Researchers measured SrAuBi (P63mc, Z = 2, single crystal, 110 K, synchrotron single-crystal X-ray diffraction) and found that its unit-cell volume is 171.1 Å³. Researchers measured Na3Li3Fe2F12 (garnet, Ia-3d, 160 atoms per cell, X-ray powder diffraction) and found that its unit-cell volume is 1903 Å³. Researchers measured LuAuSn (F-43m, Z = 4, X-ray diffraction) and found that its unit-cell volume is 283 Å³. Researchers measured YH3 (P63/mmc, P63/mmc, 8 atoms per cell) and found that its unit-cell volume is 77.22 Å³. When BaMnO3 (hexagonal, P63/mmc, 10 atoms per cell) is measured, the unit-cell volume is 134.9 Å³. When Tl2O3 (cubic, Ia-3, Z = 16) is measured, the unit-cell volume is 1188 Å³. Researchers measured Pu (ε (bcc), Im-3m, 2 atoms per cell, 763 K) and found that its unit-cell volume is 47.99 Å³. Researchers measured Mg3Si2H4O9 (P31m, 18 atoms per cell, diffraction) and found that its unit-cell volume is 178.8 Å³.